formula  space group  case  theory  remark  result  measured
BeZnSn2As4  I-42m  (110) surface, ending in half a plane of As over 2 Sn and, on the other side, ending in half a plane of As over BeZnAs2  DFT-r2SCAN  -  mean E_surf 0.93 J/m^2; average tensile surface stress (τ11 + τ22)/2 0.9 N/m  -
ordered Sr₀.₇₅Ca₀.₂₅Se  Cmmm  evaluated at temperature T = 300 K  r²SCAN+rVV10  -  median free path of the heat carriers 37 nm; median phonon group velocity (heat-carrying modes) 2.2 km s⁻¹; κ-weighted median phonon relaxation time 17 ps  -
Y₂Pd₃ZnAl₄  P-4m2  -  DFT-r2SCAN  -  Y-site Vzz 4.12 ×10²¹ V/m²; Y-site field-gradient asymmetry parameter 0.20; Zn-site Vzz -1.91 ×10²¹ V/m²; Zn-site field-gradient asymmetry parameter 0.00; Zn quadrupolar coupling constant CQ (absolute value) 5.62 MHz; highest pure quadrupole resonance frequency of zinc 1.69 MHz  -
Ag₃TaSe₂S₂  Cmm2  -  DFT-r2SCAN  -  na 2.202; refractive index nb (E ∥ b) 2.233; refractive index nc (E ∥ c) 2.202  -
Nb₂O₅(110) covered by In(101)  -  -  r²SCAN+rVV10 with HSE06 band edges  -  electron injection barrier 0.64 eV  -
In4SnSe8  R3m  -  DFT-HSE06  -  theoretical band gap 0.46 eV  -
CaMg₂Pd₃  P4/mmm  -  DFT-r2SCAN  -  free-carrier plasma frequency 6.04 eV; √⟨v_F²⟩ 8.28 ×10⁵ m/s; electrical resistivity times electron MFP 11.7 ×10⁻¹⁶ Ω m²; ħω_p,min 5.89 eV; largest principal plasma frequency 6.12 eV; ρλ product along the best axis 11.0 ×10⁻¹⁶ Ω m²  -
Ca2BiO2(AsO4)  Cmc21  Ca on Bi's site, in the growth that favours it most  r²SCAN with HSE06 band edges  -  formation energy at the VBM for charge state -1 2.25 eV  -
InBF₄  Pmn2₁  -  DFT-r2SCAN  has imaginary modes  high-frequency dielectric constant 2.36; index of refraction (n) 1.54; birefringence Δn 0.012; normal-incidence reflectivity from ε∞ 0.045; αe 7.57 Å³ per formula unit; highest polar LO phonon frequency 1123 cm^-1  -
Cd₂Sn₃O₈  C2/m  -  DFT (LDA)  doubtful: it includes the strain energy of another functional's geometry  formation energy -1.71 eV per atom  -
YAg2  I4/mmm  -  DFT-HSE06  -  formation energy -0.33 eV per atom  formation enthalpy -79.8 kJ/mol (high-temperature direct synthesis calorimetry)
Ag₂MgGeSe₄  I-4  -  r²SCAN + spin-orbit coupling  The undoped crystal's own electrons and holes change the coefficient by 10 μV/K or more up to 10¹⁸ per cm³ at 900 K, and the second set's often at heavier doping and lower temperature too. Those values hang on the gap, and on giving electrons and holes the same relaxation time. r2SCAN usually makes a gap too narrow. HSE06 gives these bands a gap of 1.54 eV  Seebeck coefficient S (undoped, DOS scattering, 600 K) -804 μV/K; Seebeck coefficient S (undoped, DOS scattering, 900 K) -516 μV/K  -
ordered Cd₀.₇₅Hg₀.₂₅Se  P-43m  -  PET-MAD-S 1.6 (machine-learned potential)  -  mixing energy relative to CdSe and HgSe in the F-43m structure 1.639 meV per atom  -
Au₂SnTe  P2₁/m  -  r²SCAN+rVV10  -  density of electronic states at εF 0.27 per eV per atom  -
YMgSi  P6₃/mmc  -  Meep, on r²SCAN  -  wire-grid polarizer extinction ratio at 365 nm 30.5 dB; transmission of the wire grid at 365 nm 65 %  -
YAg₃S₃  R-3  -  DFT-r2SCAN  -  S quadrupolar coupling constant CQ (absolute value) 10.1 MHz; highest pure quadrupole resonance frequency of sulfur 5.12 MHz  -